Computed values

Q: What does LDA give for Hg3Cd3Se2Te3S in Cm (remark: doubtful: it includes the strain energy of another functional's geometry)?
A: The energy of formation is -0.3 eV/atom.

Task: estimate the HSE06+D3 result for InGe2Se in P3m1.
Answer: energy of formation -0.3 eV/atom

Q: What does r²SCAN+U give for CsWP2O8 in C2/m?
A: The energy of formation is -2.4 eV/atom.

Task: estimate the r2SCAN result for Ga8NiCo in I4/mmm.
Answer: energy of formation -0.1 eV/atom

Q: What does r2SCAN give for arsenopyrite-type FeAsTe?
A: The energy of formation is -0.1 eV/atom.

Experimentally, NiZr (Cmcm) has a formation enthalpy of -101 kJ/mol (by direct synthesis calorimetry).
Task: estimate the MACE-MPA-0 (a learned potential that was trained on PBE), at its own relaxed structure and not DFT's result for B33 NiZr in Cmcm.
Answer: energy of formation -0.5 eV/atom

Q: What does r2SCAN give for SrNi5P2 in Immm?
A: The energy of formation is -0.6 eV/atom.

Measurements on HgO (yellow, orthorhombic, Pnma) find a formation enthalpy of -90.83 kJ/mol (298 K).
Task: estimate the MS-PBEl result for mercury monoxide in P63mc.
Answer: energy of formation -0.1 eV/atom

Task: estimate the r2SCAN result for RuCaB in P-6m2.
Answer: energy of formation -0.3 eV/atom

Q: What does r2SCAN give for double perovskite Ca2NaIO6?
A: The energy of formation is -2.0 eV/atom.

Task: estimate the r²SCAN+U result for TaCrRa2O6 in Fm-3m.
Answer: energy of formation -3.1 eV/atom

Task: estimate the r2SCAN result for Pd2LaRbH6 in C2/c.
Answer: energy of formation -0.4 eV/atom

Task: estimate the r²SCAN+rVV10 result for Pr2Co2I in P63/mmc.
Answer: energy of formation -0.6 eV/atom

Q: What does r²SCAN+SOC give for ZnHf2N in Cmcm (remark: doubtful: it includes the strain energy of another functional's geometry)?
A: The energy of formation is -1.1 eV/atom.

Q: What does SevenNet-0 (machine-learned potential) give for Sn2CaTe3 in P-3m1?
A: The energy of formation is -0.7 eV/atom.

Q: What does vdW-DF-cx give for GaNi2Ba2 in R-3m?
A: The energy of formation is -0.3 eV/atom.

When SrPbO3 (Pnma) is measured, the formation enthalpy is -949.4 kJ/mol, or -1.968 eV/atom (powder, 298.15 K, isoperibol solution calorimetry in 6M HCl).
Q: What does PBEsol give for SrPbO3 in I4/mcm?
A: The energy of formation is -1.8 eV/atom.

Q: What does HSE06 give for TiAuNiGa in F-43m (remark: doubtful: it includes the strain energy of another functional's geometry)?
A: The energy of formation is -0.4 eV/atom.

Task: estimate the PBEsol result for Sn2Cu3Au3 in Pmmm.
Answer: energy of formation 0.0 eV/atom

Task: estimate the r²SCAN+rVV10 result for AlRb6Sb3 in P21/m.
Answer: energy of formation -0.6 eV/atom

Task: estimate the PET-MAD-S 1.6 (machine-learned potential) result for Al3In2AsP4 in R3m.
Answer: energy of formation -0.5 eV/atom

Q: What does HSE06 give for TiHf3Ba4O12 in P4/mmm?
A: The energy of formation is -3.4 eV/atom.

Q: What does r2SCAN give for Pb7ZnTe8 in Pmmm?
A: The energy of formation is -0.4 eV/atom.

Measurements on AgY (Pm-3m) find a formation enthalpy of -53.6 kJ/mol.
Q: What does B3LYP give for B2 AgY?
A: The energy of formation is -0.4 eV/atom.

Q: What does HSE06 give for In6TeO12 in R-3?
A: The energy of formation is -1.5 eV/atom.

As measured, CrN (Fm-3m) has a formation enthalpy of -29 kcal/mol, or -0.629 eV/atom (298 K).
Q: What does MACE-MPA-0 (machine-learned potential) give for CrN in P63/mmc?
A: The energy of formation is -0.5 eV/atom.

Q: What does r2SCAN give for Ir4Pt3PdNi8O32 in Pmm2?
A: The energy of formation is -0.8 eV/atom.

Q: What does SevenNet-l3i5 (machine-learned potential) give for Pd2Co2SbAs in P4mm?
A: The energy of formation is -0.3 eV/atom.

Task: estimate the r2SCAN result for WY2N4 in I4/mmm.
Answer: energy of formation -1.3 eV/atom

Q: What does HSE06 give for Hf2ZrB6 in P6/mmm (remark: doubtful: it includes the strain energy of another functional's geometry)?
A: The energy of formation is -1.1 eV/atom.

Task: estimate the r²SCAN+rVV10 result for K2NaCaCl5 in Cmc21.
Answer: energy of formation -2.4 eV/atom

Task: estimate the r2SCAN result for Mg2Si2SbPAs2 in C2.
Answer: energy of formation -0.4 eV/atom